{"compound": "SrOs4Sb12", "space_group": "Im-3", "method": "r2SCAN", "heat of formation [eV per atom]": -0.20}
{"compound": "KAgBr2", "space_group": "R-3m", "method": "HSE06", "theoretical E_g [eV]": 3.64}
{"compound": "Hf3Zr3OsBi2", "space_group": "P-62m, #189", "method": "r2SCAN", "heat of formation [eV per atom]": -0.42}
{"compound": "LiMoN2", "space_group": "R-3m", "method": "r2SCAN", "ρ_calc [g cm⁻³]": 5.65, "cohesion energy [eV per atom]": 4.78, "Fermi-level density of states [per eV per atom]": 0.53}
{"compound": "NaNdO2", "space_group": "I41/amd, #141", "method": "r2SCAN", "low-frequency dielectric constant": 18.7}
{"compound": "zincblende SnC", "space_group": "F-43m, #216", "system": "(110) facet, 7.2 Å thick hydrogen-passivated film", "method": "HSE06@PBE", "surface ionization potential (IP) [eV]": 5.04}
{"compound": "YV6Sn4", "space_group": "R-3m", "system": "no spin", "method": "r2SCAN", "bulk modulus K [GPa]": 127}
{"compound": "CaCoGa5", "space_group": "P4/mmm, #123", "method": "r2SCAN", "ρ_calc [g cm⁻³]": 6.22, "cohesion energy [eV per atom]": 3.30, "Fermi-level density of states [per eV per atom]": 0.36}
{"compound": "AlB2N2P", "space_group": "I-4m2, #119", "system": "-2.4% biaxial strain parallel to (001)", "method": "PBEsol on HSE06 bands with spin–orbit coupling", "electron mobility averaged over all directions at room temperature [cm² V⁻¹ s⁻¹]": 684.5, "electron mobility at room temperature averaged over directions in the strained plane [cm² V⁻¹ s⁻¹]": 926.4, "electron mobility μ_e normal to the strain plane at room temperature [cm² V⁻¹ s⁻¹]": 200.6, "orientation-averaged mobility of holes at room temperature [cm² V⁻¹ s⁻¹]": 198.0, "μ_h (strain-plane average, 300 K) [cm² V⁻¹ s⁻¹]": 258.5, "hole mobility μ_h normal to the plane of strain at room temperature [cm² V⁻¹ s⁻¹]": 76.93}
{"compound": "AlB2P3", "space_group": "I-4m2, #119", "method": "PBE", "θ_D from elastic constants [K]": 799.9}
{"compound": "Pt2SSe3", "system": "sheet", "method": "GFN1-xTB (tight binding)", "theoretical E_g [eV]": 1.06}
{"compound": "ZnCd3Te4", "space_group": "P-43m, #215", "method": "LDA", "remark": "doubtful: it includes the strain energy of another functional's geometry", "enthalpy of mixing ΔH_mix from the F-43m end members CdTe and ZnTe [meV atom⁻¹]": 6.157}
{"compound": "HfZrSi2O8", "space_group": "I-4, #82", "method": "PBEsol", "heat of formation [eV per atom]": -3.24}
{"compound": "LaMn2TaO6", "space_group": "P42/n, #86", "method": "r2SCAN", "ρ_calc [g cm⁻³]": 7.08, "decomposition energy ΔE_d (compound minus competing phases) [meV atom⁻¹]": 13, "cohesion energy [eV per atom]": 6.40}
{"compound": "Pt", "space_group": "Fm-3m", "experimental value": "volume 15.09 Å³/atom (diffraction)", "method": "r2SCAN", "mean atomic volume [Å3/atom]": 15.3}
{"compound": "Ba4Bi4O11", "space_group": "P-1, #2", "method": "r2SCAN", "ρ_calc [g cm⁻³]": 7.74, "decomposition energy ΔE_d (compound minus competing phases) [meV atom⁻¹]": 57, "cohesion energy [eV per atom]": 4.54}